First-principles data

Crystal  Symmetry  Case  Method  Remark  Result  observed
Y4FeGe8  Pmm2, no. 25  -  DFT (r2SCAN)  -  largest atomic magnetic moment 2.13 μB; spontaneous magnetization 0.00 T; absolute spin polarisation at the Fermi level 0.00 %; magnetic energy difference ΔE = E_other − EFM (lowest-energy other order) -64 meV per magnetic atom  -
Al3NAs2  I-4m2, no. 119  +1.5% uniaxial strain along [110], other dimensions held  mBEEF  -  calculated band-gap energy 0.71 eV  -
non-crystalline Ge29Se66S5 (at.%)  -  -  r2SCAN with HSE06's shift  a learned potential made the glass; this method failed a lab check: Tauc gap, between like materials  calculated Tauc gap 1.723 eV  -
Co3(C2O4)(SeO3)2  C2/m, no. 12  -  r2SCAN+U  -  largest atomic magnetic moment 2.62 μB; spontaneous magnetization 0.00 T; magnetic energy difference ΔE = E_other − EFM (lowest-energy other order) -11 meV per magnetic atom  -
ordered Sn0.25Si0.75  P-6m2, no. 187  on the lattice of GeSi3  DFT (r2SCAN)  -  mean nearest-neighbour distance 2.326 Å; mean Sn-site bond distance (CN = 4) 2.456 Å  -
C8H12ClN3O3S  P21  -  r2SCAN+rVV10  -  NN H–O separation 0.98 Å; NN H–N separation 1.02 Å; NN C–H separation 1.08 Å; NN C–O separation 1.23 Å; NN C–N separation 1.31 Å; NN C–S separation 1.80 Å  -
La2CuScS5  Cmc2_1, no. 36  -  r2SCAN shifted to the HSE06 gap  -  refractive index in the long-wavelength limit 2.87; optical dielectric constant 8.21; optical constant n at 589 nm 2.89; long-wavelength birefringence 0.053; birefringence at 589 nm 0.271; lowest photon energy with direct absorption coefficient α_dir ≥ 1 μm⁻¹ 1.30 eV  -
CsScSn2F8  P-1  -  DFT (r2SCAN)  -  energy separation between the two highest valence bands 1.13 eV  -
Fe2Co2In  R-3m, no. 166  -  hybrid DFT (HSE06)  -  D(E) averaged from about 0.2 eV below to about 0.2 eV above EF 0.403 states/eV per atom; spin polarisation in the vicinity of the Fermi level -41.91 %; highest spin moment of any atom 3.143 μB  -
Na2Ba2SrAl4F20  P2_1/c, no. 14  -  DFT (r2SCAN)  -  absolute value of the nuclear quadrupole coupling constant of barium 46.7 MHz; position of the highest-frequency peak in the barium NQR spectrum 24.2 MHz; Vzz at the Sr nucleus -10.1 ×10²¹ V/m²; η of the EFG at Sr 0.30; absolute value of the nuclear quadrupole coupling constant of strontium 74.5 MHz; position of the highest-frequency peak in the strontium NQR spectrum 12.3 MHz  -
ZrI3  Pmmn, no. 59  -  vdW-DF2  -  formation enthalpy -0.97 eV atom⁻¹  ZrI3 (phase not stated): formation enthalpy -397.48 kJ/mol, or -1.0299 eV/atom (298 K)
hexagonal Dy (0001)/bixbyite Dy2O3 (110) junction  -  -  r2SCAN+rVV10  -  closest atomic contact across the interface 2.15 Å; potential step due to the interface dipole 2.29 eV  -
Sc2S3  C2/c, no. 15  electrons in the conduction band  HSE06 + spin-orbit coupling  -  thermopower S with 1e+18 carriers/cm³ at 300 K -433 μV/K; thermopower S with 1e+19 carriers/cm³ at 300 K -244 μV/K; thermopower S with 1e+20 carriers/cm³ at 300 K -124 μV/K; thermopower S with 1e+21 carriers/cm³ at 300 K -39 μV/K  -
Cd3SiO5  P4/nmm, no. 129  Si_i center, in the growth that favours it most  r2SCAN with HSE06 band edges  further charges may be stable  ΔEf(q = +1) with the Fermi energy at the VBM 2.31 eV; ΔEf(q = 0) with the Fermi energy at the VBM 4.81 eV  -
YZr5N4  C2/m, no. 12  -  DFT (r2SCAN)  -  Y 4d electron count per atom (filled states) 1.8; centroid of the occupied Y 4d PDOS (EF = 0) -3.56 eV; Zr 4d electron count per atom (filled states) 2.6; centroid of the occupied Zr 4d PDOS (EF = 0) -2.48 eV; N 2p electron count per atom (filled states) 4.1; centroid of the occupied N 2p PDOS (EF = 0) -4.70 eV  -
Hf6C3N2O  P-1, no. 2  N_C (q = 0) center (site 1 of 2), 36-atom cell  DFT (r2SCAN)  -  D(E) averaged from about 0.4 eV below to about 0.4 eV above EF 0.228 states/eV per atom  -
rutile SnO2  P42/mnm  -1.2% uniaxial strain along [100]  PET-OMat-S+D3(BJ) (machine-learned potential)  -  mean κ_lat (T = 300 K) 36.42 W/(m K); phonon thermal conductivity κph in the plane normal to c at 300 K 30.59 W/(m K); lattice thermal conductivity in the c direction at 300 K 48.07 W/(m K); average lattice thermal conductivity of the isotopically pure crystal at 300 K 38.29 W/(m K)  unstrained SnO2 (P42/mnm): thermal conductivity 0.311 W/(cm K) (ceramic, 315 K, 98 wt% SnO2, bulk density 6.5 g/cm3), thermal conductivity 98 W/(m K) (along c, 300 K); unstrained SnO2 (rutile, P42/mnm): thermal conductivity 55 W/(m K) (in the basal plane)
TlCaCrCl6  P-31c  -  r2SCAN+U+rVV10  -  absolute value of the nuclear quadrupole coupling constant of chlorine 22.4 MHz; position of the highest-frequency peak in the chlorine NQR spectrum 11.6 MHz  -
Na4MgSi2Se6  C2, no. 5  Cu_i (q = 0) center, 26-atom cell, from the pure elements  DFT-PBEsol  -  formation energy 2.12 eV  -
Ca2MgGa3  Cm, no. 8  -  DFT (r2SCAN)  -  average volume of calcium atoms by Bader partitioning 15.2 Å³; average volume of magnesium atoms by Bader partitioning 9.3 Å³; average volume of gallium atoms by Bader partitioning 31.8 Å³  -
Zr3Ti3CoAs2  P-62m, no. 189  -  DFT (r2SCAN)  -  bare Drude plasma energy 2.76 eV; minimum unscreened ħω_p over polarizations 1.83 eV; lowest bulk plasmon energy 18.18 eV; solar energy absorption of an opaque layer 45 %; luminous transmittance T_lum for a 10 nm thin film 28 %; width of the photon-energy range with hyperbolic dispersion 0.00 eV  -
CaSnSiO5  C2/c  -  BLYP  -  formation enthalpy -2.53 eV atom⁻¹  -
Sb2AsTe  C2/m, no. 12  -  DFT (LDA)  doubtful: it includes the strain energy of another functional's geometry  formation enthalpy 0.04 eV atom⁻¹  -
Cd5ZnSSe5  P3m1, no. 156  -3% biaxial strain in the (0001) plane  Stillinger-Weber (force field)  -  average volume per atom 25.1 A^3/atom  -